Formula & Space group & Case & Functional & Remark & Result & experimental value \\
\hline
alpha-Al2O3 & - & Cl(O)–V(Al) complex & DFT-HSE06 & Cl_O–v_Al can rearrange into a lower defect; v_Al can rearrange into a lower defect & binding energy (positive if they attract) (Cl_O(+1) + v_Al(0) → Cl_O–v_Al(+1)) 2.95 eV; binding energy (positive if they attract) (Cl_O(+1) + v_Al(-1) → Cl_O–v_Al(0)) 3.16 eV; binding energy (positive if they attract) (Cl_O(+1) + v_Al(-2) → Cl_O–v_Al(-1)) 3.10 eV; binding energy (positive if they attract) (Cl_O(+1) + v_Al(-3) → Cl_O–v_Al(-2)) 2.92 eV & - \\
half-Heusler ZrPdSn & - & - & r2SCAN with spin-orbit coupling & - & share of the conduction edge's spins on one axis in r2SCAN 50 %; overall share of the conduction edge's spins on one axis in r2SCAN 33 %; valley splitting of the valence edge in r2SCAN 0.000 meV & - \\
monoclinic GeAs & C2/m & - & r2SCAN with spin–orbit coupling & - & r2SCAN gap with the coupling 0.67 eV & band gap = 0.8 eV (monoclinic layered, single crystal, 77 K, scanning tunnelling spectroscopy) \\
Nb5 Si3 & I4/mcm & (102)-oriented surface & DFT-r2SCAN & - & surface energy 2.55 J/m² & - \\